Simulation summary

r2SCAN+rVV10 run on rhombohedral O8 Pt3 Zn1 (R-3m) finished: vibrational entropy S_vib at T = 50 K = 22 J/(mol K), vibrational entropy S_vib at T = 100 K = 60 J/(mol K), vibrational entropy S_vib at T = 200 K = 143 J/(mol K), vibrational entropy S_vib at T = 298 K = 220 J/(mol K), vibrational entropy S_vib at T = 600 K = 396 J/(mol K), vibrational entropy S_vib at T = 1000 K = 541 J/(mol K)
DFT-r2SCAN run on orthorhombic Fe1 Zn2 Zr5 (Pbam) finished: convex hull distance ΔE_hull = 84 meV per atom, E_coh = 4.62 eV atom⁻¹, electronic DOS g(E_F) = 0.58 per eV per atom, bare Sommerfeld coefficient = 10.88 mJ/(mol K²), D_calc = 6.83 g cm⁻³
DFT-r2SCAN run on Ca2RhO3 (Immm) finished: convex hull distance ΔE_hull = 89 meV per atom, E_coh = 5.37 eV atom⁻¹, electronic DOS g(E_F) = 0.17 per eV per atom, bare Sommerfeld coefficient = 2.34 mJ/(mol K²), D_calc = 4.94 g cm⁻³
r2SCAN+rVV10 run on rhombohedral In1 Se3 Y1 (R3m) finished: vibrational entropy S_vib at T = 50 K = 29.0 J/(mol K), vibrational entropy S_vib at T = 100 K = 77.0 J/(mol K), vibrational entropy S_vib at T = 200 K = 148.5 J/(mol K), vibrational entropy S_vib at T = 298 K = 195.0 J/(mol K), vibrational entropy S_vib at T = 600 K = 280.0 J/(mol K), vibrational entropy S_vib at T = 1000 K = 343.5 J/(mol K)
PBEsol+DMFT run on cubic F6 Rb1 Tc1 (Fm-3m) (remark: doubtful: the run may have ended in a false, metastable or unconverged electronic or spin state) finished: electronic heat capacity coefficient = 453.60 mJ/(mol K²)
PBEsol+DMFT run on Pd2AuBi4 (R-3m) finished: electronic heat capacity coefficient = 6.230 mJ/(mol K²)
first-order quasi-harmonic phonons in HSE06 (with r2SCAN's k-mesh correction) run on coesite (silica) (SiO2) finished: coefficient of linear thermal expansion α_L at 300 K, averaged over directions (HSE06 hybrid functional) = 0.1 10⁻⁶/K, average linear CTE (300–1000 K, HSE06) = 1.4 10⁻⁶/K, average Grüneisen parameter at 300 K (HSE06) = 0.010, HSE06 thermal pressure coefficient at 300 K = 0.02 MPa/K, Reuss bulk modulus B_R at 300 K (HSE06) = 107.7 GPa, isobaric molar heat capacity at 300 K using the HSE06 hybrid functional = 44.1 J/(mol K) [experiment: Grüneisen parameter = 0.41 (coesite), bulk modulus = 101 GPa (coesite), heat capacity = 44.91 J/(mol K) (powder, 298.15 K, adiabatic calorimetry); SiO2 (amorphous, fused quartz fiber): linear thermal expansion coefficient = 0.5 10⁻⁶/K]
PBEsol+DMFT run on monoclinic cobalt monosilicide (CoSi) (C2/m) finished: electronic heat capacity coefficient = 4.764 mJ/(mol K²) [experiment: CoSi (P213): Sommerfeld coefficient = 1 mJ/(mol K²) (at a low temperature, from the heat capacity, on a single crystal)]
DFT-r2SCAN run on tetragonal Cu2 S1 Te1 (P-4m2) finished: convex hull distance ΔE_hull = 1 meV per atom, E_coh = 3.44 eV atom⁻¹, electronic DOS g(E_F) = 0.57 per eV per atom, bare Sommerfeld coefficient = 5.36 mJ/(mol K²), D_calc = 5.77 g cm⁻³, DFT+SOC formation energy = -0.192 eV atom⁻¹
r2SCAN+rVV10 run on monoclinic Au1 Ge2 Te2 (C2/c) finished: convex hull distance ΔE_hull = 111 meV per atom, E_coh = 3.34 eV atom⁻¹, electronic DOS g(E_F) = 0.30 per eV per atom, bare Sommerfeld coefficient = 3.55 mJ/(mol K²), D_calc = 7.73 g cm⁻³, DFT+SOC formation energy = 0.044 eV atom⁻¹
DFT-r2SCAN run on orthorhombic Al2 Fe1 (Cmcm) finished: convex hull distance ΔE_hull = 57 meV per atom, E_coh = 4.14 eV atom⁻¹, electronic DOS g(E_F) = 0.22 per eV per atom, bare Sommerfeld coefficient = 1.59 mJ/(mol K²), D_calc = 4.59 g cm⁻³
DFT-r2SCAN run on Co3Al3Si4 (Im-3m) finished: convex hull distance ΔE_hull = 41 meV per atom, E_coh = 4.71 eV atom⁻¹, electronic DOS g(E_F) = 0.27 per eV per atom, bare Sommerfeld coefficient = 6.3 mJ/(mol K²), D_calc = 4.73 g cm⁻³